r2SCAN-L predicts that Pd2ZrGa (Fm-3m) has a ΔH_f of -0.68 eV per atom.
r2SCAN+rVV10 predicts that MgGa2Cl8 (C2/c) has an energy separation between the two highest valence bands of 0.00 eV.
HSEsol+SOC gives Tl3ClBr2 (P-3m1) (remark: doubtful) an electron effective mass m* of 0.30 m₀.
r2SCAN + spin-orbit coupling gives Rb3SbS3 (P213) a VB spin splitting of 17 meV, a linear-in-k valence-band spin-splitting parameter of 0.17 eV Å and a conduction-band spin splitting of 18 meV.
r2SCAN+rVV10 gives triclinic C20H14I2N4O2 (P-1) an unsigned quadrupole coupling constant (QCC) of I of 2249 MHz and a highest-frequency I NQR line of 675 MHz.
r2SCAN+rVV10 gives hexagonal Hf5Si3N (P63/mcm) a ΔH_f of -1.14 eV per atom.
r2SCAN with HSE06 band edges gives oxygen at an interstitial site in zinc-blende GaAs (at the defect's most favorable μ limit) (remark: further charges may be stable) a defect formation enthalpy with the Fermi energy at midgap of 2.06 eV.
r2SCAN+rVV10 with HSE06 band edges predicts that Ti on Cd's site in wurtzite CdSe (P63mc) (in the growth that favours it most) has a defect formation enthalpy with the Fermi energy at midgap of 0.44 eV.
PBEsol predicts that GeSi6C (R3m) (+1.6% uniaxial strain along [1-100]) has a lowest optical-branch frequency at the BZ center (negative for an imaginary mode) of 82.52 cm-1.
r2SCAN+rVV10 predicts that orthorhombic CuGeO3 (Pmma) has an atomic volume of 11.7 A^3/atom. In experiments on CuGeO3 (Pmma), the volume is 11.95 Å³/atom (diffraction).
PET-OMat-S (machine-learned potential) gives tetragonal Sr2HgP2 (I4/mmm) a lowest optical-branch frequency at the BZ center (negative for an imaginary mode) of 46.35 cm-1.
r2SCAN+U gives orthorhombic MnSn2TeO8 (Cmmm) an average Bader volume of Mn of 9.6 Å3, an average Bader volume of Sn of 10.2 Å3, an average Bader volume of Te of 8.6 Å3 and an average Bader volume of O of 13.1 Å3.
r²SCAN predicts that Sr2NiZn3Ge4 (P-4m2) has a shear modulus of 33.1 GPa, an elastic modulus (E) of 86.0 GPa, a Poisson ratio (ν) of 0.30, a density of 6.15 g/cm3, a bulk modulus (K) of 70.6 GPa and an A^U of 0.07.
r2SCAN+rVV10 predicts that monoclinic Rb2YBiSe4 (P2/m) has a calculated electronic band gap of 2.15 eV.
HSE06 + spin-orbit coupling gives conduction electrons in trigonal SrB12H12 (P31c) a peak thermoelectric power factor per relaxation time at 300 K of 9.5 ×10¹⁰ W/(m K² s), a peak thermoelectric power factor per relaxation time at 600 K of 19 ×10¹⁰ W/(m K² s) and a peak thermoelectric power factor per relaxation time at 900 K of 24 ×10¹⁰ W/(m K² s).
r2SCAN+rVV10 gives Zn5Se4S (Imm2) a K_0 of 70 GPa.
r²SCAN gives Y2ZnAl3 (R-3m) a net spin moment of 0.00 μ_B/atom.
r²SCAN gives triclinic MgNb4O10 (P1) an elastic constant C24 of 3.5 GPa, an elastic constant C25 of -1.0 GPa, an elastic constant C26 of -10.0 GPa, an elastic constant C34 of 10.0 GPa, an elastic constant C35 of -7.9 GPa and an elastic constant C36 of 30.8 GPa.
r2SCAN+SOC gives L12 Pt3In (remark: doubtful: it includes the strain energy of another functional's geometry) a ΔH_f of -0.39 eV per atom.
r2SCAN+rVV10 predicts that Cs2GdYS4 (P-3m1) has an electron effective mass m* of 0.56 m₀.
r²SCAN predicts that the tetragonal Fe3NiAl4(104) surface (P4/mmm) (outermost layer Fe3NiAl4, subsurface Fe3NiAl4) has an on-site magnetic moment μ of the outermost Fe atoms of 2.67 Bohr magnetons.
r²SCAN predicts that orthorhombic La4Pt3Sn (Pmm2) has a plasma frequency of 3.38 eV, a root mean square (RMS) electron velocity on the Fermi surface of 4.45 ×10⁵ m/s, a ρλ of 20.1 ×10⁻¹⁶ Ω m², a minimum plasma energy ħω_p of 1.65 eV, a plasma frequency along the direction where it is highest of 4.09 eV and a figure of merit ρλ along the optimal transport axis of 14.2 ×10⁻¹⁶ Ω m².
r²SCAN predicts that GaRhTaO6 (P42nm) has a hole effective mass in the ab plane of 2.5 m₀ and a hole mass parallel to the c-axis of 6.0 m₀.
r²SCAN predicts that hexagonal Ti6MnP2 (P-62m) has a Fermi-level DOS projected onto Ti 3d orbitals (per eV per Ti atom) of 0.69, a Fermi-level DOS projected onto Mn 3d orbitals (per eV per Mn atom) of 0.49 and a Fermi-level DOS projected onto P 3p orbitals (per eV per P atom) of 0.057.
r²SCAN predicts that the (100) surface of K2MgMoO2(AsO4)2 (P1) (on: cation) (remark: with the H2O and NH3 split) has a cation-site adsorption energy of H2O relative to that of NH3 of -0.67 eV.
r²SCAN gives Mn2Pd3Pt3 (Pmmm) a Fermi-level DOS projected onto Mn 3d orbitals (per eV per Mn atom) of 0.24, a Fermi-level DOS projected onto Pd 4d orbitals (per eV per Pd atom) of 0.90 and a Fermi-level DOS projected onto Pt 5d orbitals (per eV per Pt atom) of 0.94.
r²SCAN predicts that Ni2CoGe (I4/mmm) has an unsigned quadrupole coupling constant (QCC) of Ge of 1.53 MHz and a highest-frequency Ge NQR line of 0.255 MHz.
r2SCAN+rVV10 gives a BaSe(100)/CaCl2(010) stack a work per unit area to separate the interface into two free surfaces of 0.27 J/m², a d_min (film–substrate) of 2.99 Å and an interfacial dipole of -1.39 eV.
r2SCAN+rVV10 shifted to the HSE06 gap gives triclinic Hg2RuBr8 (P-1) a long-wavelength refractive index of 2.58, an electronic contribution to the dielectric constant of 6.68, a 589 nm refractive index of 2.01, a birefringence Δn at long wavelengths of 0.367, a birefringence Δn at 589 nm of 1.196 and a direct optical absorption onset E_onset at 1 μm⁻¹ of 1.30 eV.
rev-vdW-DF2 gives tetragonal CuAl3 (P4/nmm) an atomic volume of 15.0 A^3/atom.
r²SCAN gives BaCoN3 (C2/m) (at 300 K) an ω at 50% κ_ph accumulation of 32 cm-1 and an ω at 90% κ_ph accumulation of 86 cm-1.
r2SCAN+rVV10 gives a hole trapped by its own lattice distortion in wurtzite MgTe (remark: no self-trapped carrier was found) a trapping energy E_trap of 0.00 eV.